First-principles data

Calculations on CuNi2O4 (No. 227) with r2SCAN yield a ρ of 6.09 g/cm³, a formation energy ΔE_cp relative to the most competing phases of -15 meV/atom, a cohesive energy per atom of 4.51 eV atom⁻¹ and a density of states at the Fermi energy of 0.62 per eV per atom.
With PBE, we obtain for Y3Co5 (Cmcm) a magnetic moment per atom of 0.00 Bohr magnetons per atom.
With PBE, we obtain for BiSeCl (Pnma) (+3.38% shear strain between [010] and [001]) an electron effective mass of 0.33 m_e.
With PBEsol with the coupling to phonons, we obtain for rock-salt indium(III) phosphide a Sommerfeld constant γ of 4.79 mJ/(mol K²).
Calculations on wurtzite cadmium(II) sulfide (No. 186) with TASK yield a hole eff. mass (directional harmonic avg.) of 0.479 m_e. As measured, CdS (P63mc) has a hole mass of 0.8 m_e (density-of-states).
With r2SCAN, we obtain for Rb2SnO2 (No. 11) a computed E_g (direct) of 1.88 eV.
With LDA (VWN), we obtain for Heusler ScPd2Al (Fm-3m) a computed bandgap energy of 0.00 eV.
Calculations on K5BP2Cl2 (Cmmm) with the Bethe-Salpeter equation (on r2SCAN's bands) yield a BSE binding energy of the lowest singlet exciton of 1.092 eV, a splitting between the lowest singlet and the lowest bright exciton of 205 meV, an energy of the first non-dark singlet exciton relative to the lowest singlet of 205 meV, a total oscillator strength density of the lowest-lying bright exciton of 0.13 per nm³, a polarization-maximized oscillator strength of the lowest bright excitonic transition of 0.4 per nm³ and a singlet–triplet exchange splitting of the lowest exciton of 353.8 meV.
Calculations on GdRhPtSi (No. 63) with r2SCAN (remark: the magnetic order is undecided) yield a max. atomic moment of 7.05 μ_B, a magnetic polarization J of 1.14 T, a magnitude of the spin polarization at the Fermi level of 17 % and an energetic preference for ferromagnetism over the lowest-lying alternative ordering of 0.0 meV per magnetic atom.
With r2SCAN, we obtain for Pd2AgBi (No. 225) a ρ of 12.10 g/cm³, a formation energy ΔE_cp relative to the most competing phases of 17 meV/atom, a cohesive energy per atom of 3.53 eV atom⁻¹ and a density of states at the Fermi energy of 0.34 per eV per atom.
With r2SCAN, we obtain for V5B3C (No. 63) a ρ of 5.73 g/cm³, a formation energy ΔE_cp relative to the most competing phases of 91 meV/atom, a cohesive energy per atom of 6.22 eV atom⁻¹ and a density of states at the Fermi energy of 0.44 per eV per atom.
With r2SCAN, we obtain for MgV2O6 (magnesium metavanadate) (No. 15) a ΔE_f of -2.68 eV atom⁻¹. In experiments on MgV2O6 (C2/m), the formation enthalpy is -526.19 kcal/mol, or -2.5353 eV/atom (298 K).
With PBEsol, we obtain for YB6 (yttrium hexaboride) (No. 221) a unit-cell parameter a of 4.076 Å, a ρ of 3.771 g/cm³, an avg. NN distance r_NN of 1.817 Å, a minimum first-shell distance around Y of 2.994 Å and a d_max from Y to its first coordination shell of 2.994 Å. In experiments on YB6 (Pm-3m), a = 4.08 Å (CaB6 type) and the density is 3.72 g/cm³ (cubic).
Calculations on MoNbSi (No. 156) with MACE-MPA-0 (machine-learned potential) yield a min. optical phonon freq. at Γ (imag. as negative) of 89.23 cm-1.
With PBEsol, we obtain for Pt2GeCO2 (Pc) a V/N of 12.6 A^3/atom.
Calculations on hcp Mg (P63/mmc) with PBE+rVV10L (remark: without LO-TO splitting) yield a highest optical phonon frequency at Γ of 254 cm-1. In the lab, it shows a highest zone-centre phonon of 7.23 THz (hcp, 290 K, Γ3+ mode, from force-constant fit to measured phonon data).
Calculations on CdTe incorporating 50% ZnTe and 10^19 phosphorus atoms per cm³, grown at 950 °C with anion share 0.15 under a hydrogen pressure of 10^0 bar and subsequently heat-treated at 400 °C with r2SCAN yield a log10 p (cm^-3) of 19.00, an acceptor binding energy of 0.0472 eV, a log10 of the compensating charge density in cm⁻³ of 15.08 and a supersaturation Δμ of -0.605 eV.
Calculations on MnWCl5 (P2) with r2SCAN+U yield a ΔE_f of -1.24 eV atom⁻¹.
Calculations on zinc-blende germanium carbide (-0.75% biaxial strain in the (110) plane) with PBEsol yield an ε(0) of 10.9.
Calculations on AlB2P2As (I-4m2) (+1% uniaxial strain along [001]) with PBEsol yield an E_strained − E_unstrained of 0.969 meV/atom and a uniaxial stress σ (positive in tension) of 2.110 GPa.
Calculations on MgTi2B2O2 (No. 166) with PBE yield a V/N of 9.3 A^3/atom.
Calculations on fluorite-type strontium chloride with PBEsol yield a computed min. direct gap of 5.343 eV. Measurements on SrCl2 (Fm-3m) find a band gap of 7.5 eV (Cl K and L2).
Calculations on Hf2Ge (No. 140) (+1.5% biaxial strain in the (001) plane, other dimensions held) with PBEsol yield a ρλ figure of merit for c-axis transport of 10.34 10⁻¹⁶ Ω m², an E_strained − E_unstrained of 8.899 meV/atom and an average in-plane normal stress (+ tensile, − compressive) of 4.826 GPa.
With PBEsol with the coupling to phonons, we obtain for NbAs2S2 (R3m) a Sommerfeld constant γ of 10.23 mJ/(mol K²).